Computed values

At the PBEsol level, AcB6 [Pm-3m] shows a volume per atom of 10.4 Å³/atom.
At the r²SCAN level, CaBeB₂O₅ [P2₁/c] shows a volume per atom of 9.1 Å³/atom. Measurements on it find a volume of 9.16 Å³/atom (diffraction).
According to r²SCAN0, CsNbF₆ (cesium hexafluoroniobate) [R3̄] has a volume per atom of 18.0 Å³/atom. In the lab, it shows a volume of 18.22 Å³/atom (diffraction).
According to LDA, alpha-beryllium sulfate ((001) biaxial strain, ε = +2.4%) has a volume per atom of 11.6 Å³/atom. Measurements on unstrained BeSO4 (I-4) find a volume of 11.59 Å³/atom (diffraction).
At the r²SCAN level, KZnMnF₆ [Fddd] shows a volume per atom of 13.8 Å³/atom.
At the PBEsol level, BaCu₂As₂ [I4/mmm] shows a volume per atom of 19.8 Å³/atom.
According to r²SCAN, EuZn₂P₂ [P3̄m1] has a volume per atom of 19.7 Å³/atom.
According to PBE, rock-salt indium monotelluride has a volume per atom of 31.1 Å³/atom. Experiment gives it a volume of 29.22 Å³/atom (diffraction).
At the PBEsol level, TiNbCu₂ [Pmmm] shows a volume per atom of 14.1 Å³/atom.
At the r²SCAN level, LiMgH3 [Pna21] shows a volume per atom of 9.2 Å³/atom.
At the optB88-vdW level, Ga₂SbP [P4̄m2] shows a volume per atom of 25.7 Å³/atom.
According to r²SCAN, hcp Zn [P63/mmc] has a volume per atom of 14.2 Å³/atom. In experiments on it, the volume is 15.21 Å³/atom (diffraction).
According to revTPSS, L21 TiNi₂Ga has a volume per atom of 12.2 Å³/atom. Experiment gives it a volume of 12.71 Å³/atom (diffraction).
At the r²SCAN level, Hf₃MoN₄ [P6̄m2] shows a volume per atom of 11.2 Å³/atom.
At the WC level, cubic Laves phase LaPt₂ shows a volume per atom of 19.5 Å³/atom. Experimentally, it has a volume of 19.63 Å³/atom (diffraction).
At the PBE level, Sb₃O₄Cl [P2/c] shows a volume per atom of 19.2 Å³/atom.